DFT results

* Rb<sub>2</sub>Fe<sub>4</sub>Se<sub>3</sub>S<sub>3</sub> (space group Pm, #6): r2SCAN+rVV10 V/N 24.6 A^3/atom
* paraelectric LiNbO<sub>3</sub>: GGA-PBE V/N 10.9 A^3/atom [measured: volume = 10.29 Å³/atom (diffraction)]
* Mn<sub>2</sub>NbO<sub>6</sub> (space group P4<sub>2</sub>/mnm, #136): r²SCAN calculated density 5.35 g/cm3, cohesive energy (E<sub>coh</sub>) 5.68 eV per atom, density of states at the Fermi level 0.16 per eV per atom
* CaCl<sub>2</sub> (space group Fm-3m, #225), +3% biaxial strain parallel to (001), zero out-of-plane strain: GGA-PBEsol static dielectric constant κ 12.5 [measured: unstrained CaCl2 (deformed rutile, Pnnm): static permittivity = 10.5]
* SrIrAs (space group P2<sub>1</sub>3, #198): r²SCAN ρ<sub>ph</sub>(300 K) along the best-conducting direction (r2SCAN) 42.13 uOhm cm
* rock-salt NbC (space group Fm-3m), at 5 GPa: r²SCAN V/N 11.1 A^3/atom [measured: NbC (Fm-3m) at ambient pressure: volume = 11.16 Å³/atom (diffraction)]
* B1 SrS, under an applied pressure of 1 GPa: HSE06@PBE calculated band-gap energy 3.44 eV [measured: SrS (Fm-3m) at ambient pressure: band gap = 4.1 eV (298 K)]
* KAl(SO<sub>4</sub>)<sub>2</sub> (space group P-3, #147): r2SCAN+rVV10 enthalpy of formation -2.11 eV per atom
* zinc-blende AlAs (space group F-43m), at 0.5 GPa: revPBE electron effective mass m* 0.32 m0 [measured: AlAs (F-43m) at ambient pressure: electron mass = 0.35 m_e (density-of-states, approximate)]
* Be (space group P6<sub>3</sub>/mmc, #194), (10-10) plane strained biaxially by -1.5%: r²SCAN V/N 7.7 A^3/atom [measured: unstrained Be (P63/mmc): volume = 8.11 Å³/atom (diffraction)]
* ordered Ge<sub>1.5</sub>Si<sub>1.5</sub>C (space group P3m1, #156): GGA-PBEsol near-Fermi-level density of states (DOS, window half-width ≈ 0.2 eV) 0.284 states/eV per atom
* LiCu2Sn (space group P63/mmc): r²SCAN smallest principal value of the phonon-limited resistivity tensor at 300 K 6.82 uOhm cm, resistivity anisotropy ρ<sub>max</sub>/ρ<sub>min</sub> 1.13, phonon-limited resistivity at 77 K from the Ziman formula (r2SCAN) 1.26 uOhm cm, temperature coefficient of the phonon-limited resistivity at 300 K in r2SCAN 0.36 % per K, Drude relaxation time at 300 K (r2SCAN) 17.5 fs, unscreened plasma frequency ω<sub>p</sub> from the r²SCAN functional 6.15 eV
* B1 LiCl, under an applied pressure of 7.5 GPa: GGA-PBE calculated minimum direct energy gap 7.214 eV [measured: LiCl (rock-salt, Fm-3m) at ambient pressure: band gap = 9.5 eV (approximate)]
* La<sub>2</sub>Cu<sub>2</sub>I (space group P-6m2, #187): r²SCAN ρ(300 K) 88.2 uOhm cm
* Rb<sub>3</sub>NiPd<sub>2</sub>F<sub>9</sub> (space group P4/mmm, #123): r2SCAN+U calculated band-gap energy 1.76 eV
* Hf<sub>5</sub>Ge<sub>3</sub> (space group P6<sub>3</sub>/mcm, #193), -1.5% biaxial strain parallel to (10-10), zero out-of-plane strain: AM05 near-Fermi-level density of states (DOS, window half-width ≈ 0.4 eV) 0.472 states/eV per atom
* AlB2-type TaB<sub>2</sub> (space group P6/mmm, #191), under an applied pressure of 2 GPa: r²SCAN calculated band-gap energy 0.00 eV [measured: TaB2 (P6/mmm) at ambient pressure: band gap = 0 eV (metallic, no gap)]
* RbBr<sub>3</sub> (space group P2/m, #10): r2SCAN+rVV10 enthalpy of formation -1.00 eV per atom [measured: RbBr3 (Pnma): formation enthalpy = -100 kcal/mol, or -1.084 eV/atom (298 K)]
* Na-doped (10^19.1 cm⁻³) SnS alloyed with 50% SnSe and grown at 450 °C with an anion share of 1: r2SCAN (remark: in holes, at the solubility limit) log10 of the doping limit per cubic centimeter 20.35
* rock-salt HfC (space group Fm-3m), -1% biaxial strain in the (001) plane: GGA-PBEsol V/N 12.0 A^3/atom
* LuOI (space group P4/nmm, #129): r2SCAN+D4 V/N 22.9 A^3/atom [measured: volume = 22.80 Å³/atom (293 K, diffraction)]
* AlBP2 (space group P3m1), -1.5% uniaxial strain along [1-100]: DFT-LDA strain-induced change in total energy 2.174 meV per atom, stress along the uniaxial loading direction (positive for tension) -3.044 GPa
* Sc2SeS2 (space group Immm): r2SCAN+rVV10 V/N 22.5 A^3/atom
* CdZn<sub>2</sub>S<sub>2</sub>Te (space group P3m1, #156): Stillinger-Weber (force field) lowest optical-branch frequency at the BZ center (negative for an imaginary mode) 66.66 cm⁻¹
* FeCr<sub>5</sub>S<sub>8</sub> (space group C2/m, #12): r²SCAN magnetic moment per atom 0.86 μ_B/atom
* Nb<sub>3</sub>Zn (space group Pm-3n, #223): r²SCAN G-modulus 54 GPa, E-modulus 146 GPa
* BaSrF<sub>2</sub>Cl<sub>2</sub> (space group Imma, #74), I substitutional on Cl (9-fold site), substitution level 1/8: MACE-MPA-0 (machine-learned potential) substitution energy E<sub>sub</sub> 1.48 eV
* RbAu<sub>5</sub>P<sub>2</sub> (space group R3m, #160): the learned potential PET-MAD MLIP energy of the lowest competing structure found relative to the crystal (both relaxed with the same MLIP) -162 meV per atom
* CoTe (space group P63/mmc): GGA-PBEsol calculated density 9.265 g/cm3, average distance from each atom to its closest neighbor 2.577 Å, a-axis length 3.853 Å, c-axis lattice parameter 5.202 Å, average Co-site bond length (8 nearest neighbors) 2.583 Å [measured: density = 8.77 g/cm³ (B8), a = 3.89, c = 5.36 Å (NiAs type)]
* RhHg<sub>2</sub> (space group Fm-3m, #225): PBEsol with the coupling to phonons γ 3.88 mJ/(mol K²)
* Lu<sub>6</sub>FeSb<sub>2</sub> (space group P-62m, #189): GGA-PBEsol magnetic moment per atom 0.00 μ_B/atom
* CaIr<sub>2</sub>P<sub>2</sub> (space group P3<sub>1</sub>21, #152): GGA-PBE magnetic moment per atom 0.00 μ_B/atom